Computed values

| compound | symmetry | system | method | result | expt. |
|---|---|---|---|---|---|
| InGaSe₃ | No. 11 | - | HSE06+D3(BJ) | theoretical E_g^dir 1.449 eV | - |
| La2Cu2AsO2Te | P4mm | - | r²SCAN | ε′(633 nm) 6.7; imaginary part of the dielectric constant at a wavelength of 633 nm 0.87 | - |
| Y₃BiS₆ | No. 11 | - | r²SCAN | theoretical density 4.62 g/cm³ | - |
| C₃H₃N₃S₃ | No. 2 | - | r2SCAN+rVV10 shifted to the HSE06 gap | threshold energy for direct absorption of 1 per micrometer 3.14 eV; theoretical onset energy in excess of the band gap E_g 0.14 eV; threshold energy for direct absorption of 10 per micrometer 3.55 eV; optical absorption coefficient for vertical transitions at a wavelength of 589 nm 0.00 per μm; photovoltaic efficiency limit of a 0.5 μm film from direct optical transitions 3.0 % | - |
| β-Ge3N4 | P63/m | - | r²SCAN | shear modulus 88 GPa; modulus of elasticity in tension 230 GPa | Ge3N4 (Fd-3m): shear modulus = 188 GPa (laser ultrasonics) |
| SrNi₂P₄ | No. 70 | - | r²SCAN | shear modulus 55.9 GPa; modulus of elasticity in tension 144 GPa; Poisson's ratio 0.28; theoretical density 4.68 g/cm³; hydrostatic bulk modulus 110 GPa; universal anisotropy factor A_U 0.16 | - |
| thortveitite-type Ca₂As₂O₇ | No. 12 | tin replacing arsenic, 1 in 6 | PET-OMat-S (machine-learned potential) | substitutional energy 1.75 eV | - |
| Hf2Au | I4/mmm | (107) surface | r²SCAN | surface energy 1.93 J/m² | - |